Computed values

Formula	Symmetry	System	Method	Remark	Magnetization M [μB per atom]	expt.
tetragonal Cu₂CoBr₄	I4̄2m, No. 121	-	PBEsol+U	-	0.43	-
triclinic Ba₂Ag₂WTe₅	P1, No. 1	-	r2SCAN	-	0.00	-
LN-type zinc metatitanate	-	-	HSEsol	-	0.00	-
orthorhombic MnPt₅	Cmmm, No. 65	-	PBEsol+SOC	-	0.75	-
tetragonal MnNi	P4/mmm, No. 123	-	B3LYP	-	2.50	-
orthorhombic SrTiC	Cmme, No. 67	-	r2SCAN	the magnetic order is undecided	0.07	-
tetragonal LaCuOTe (lanthanum copper oxytelluride)	P4/nmm, No. 129	-	HSE06	-	0.00	-
Cu4CoSi2S7	C2	-	PBE0-1/3	not the ground state	0.21	-
CoNiHg2	P4/mmm	-	PBEsol	not the ground state; doubtful: it relaxed to a cell whose proportions differ from the given one's by over 8%	0.24	-
tetragonal FeSe₂ (iron diselenide)	P4̄2₁m, No. 113	-	r2SCAN	-	0.00	-
Mn11Ge8	Pnma	-	r2SCAN	-	1.72	saturation moment per atom = 0.029 μB (Mn11Cr8 type, ferromagnetic state above 150 K)
Nb2MoO7	C2/c	-	HSE06+D3	the magnetic order is undecided	0.20	-
orthorhombic K₃VSi₂O₇	Cmcm, No. 63	-	r²SCAN+U	-	0.00	-
orthorhombic ScWFe	Imma, No. 74	-	PBEsol	-	0.14	-
monoclinic YZr₅N₆	C2/m, No. 12	-	r2SCAN	-	0.00	-
orthorhombic Ba₂MnInTe₅	Cmc2₁, No. 36	-	r²SCAN+rVV10	-	0.44	-
trigonal Sr₃MgFe₂O₉	P3̄m1, No. 164	-3% equibiaxial strain in (0001)	PBEsol	-	0.00	-
tetragonal Cs₃WF₇	P4/mbm, No. 127	-	r²SCAN+U	-	0.18	-
trigonal Eu₂H₃Cl	P3̄m1, No. 164	-	HISS	-	2.33	-
tetragonal FeRhAl₂	P4/mmm, No. 123	-	r2SCAN	-	0.00	-
triclinic LaBiO₂	P1̄, No. 2	-	r²SCAN+rVV10	-	0.00	-
Rb2Cr3As3	Amm2	-	r2SCAN	-	0.34	-
monoclinic SrBiO₃	P2₁/c, No. 14	-	HSE06	-	0.00	-
orthorhombic YbFO	Pnma, No. 62	-	PBEsol	doubtful	0.70	saturation moment per atom = 0.009 μB (orthoferrite, in a saturating field, weak ferromagnetic moment of canted antiferromagnet)
Co2NiRh	I4/mmm	-	r2SCAN	-	1.43	-
orthorhombic YCoWO₆	Pna2₁, No. 33	-	r²SCAN+rVV10	-	0.00	-
tetragonal MgTaCo₆	P4/mmm, No. 123	-	PBEsol	-	0.80	-
monoclinic K₂NaPuBr₆	P2₁/c, No. 14	-	r²SCAN+rVV10	-	0.50	-
rhombohedral Ce₃AmO₈	R3̄m, No. 166	-	r2SCAN	-	0.42	-
orthorhombic TbCuGa₂	Cmcm, No. 63	-	r2SCAN	4f moments left out	0.00	-
tetragonal ErCr₂Ga₂	I4/mmm, No. 139	-	r2SCAN	-	0.55	-
L10 FePt	P4/mmm	-	vdW-DF-cx	in its own antiferromagnetic order	0.00	net moment = 1.7 μB/atom